Experimental results

[experimental] CuB(OH)4Cl (bandylite, P4/n, 22 atoms per cell): cell volume V = 210.4 Å³
[experimental] Cs2AgBiBr6 (Fm-3m, 40 atoms per cell): cell volume V = 1432 Å³
[experimental] CrI3 (R-3, hexagonal axes, 24 atoms per cell, diffraction): cell volume V = 808.9 Å³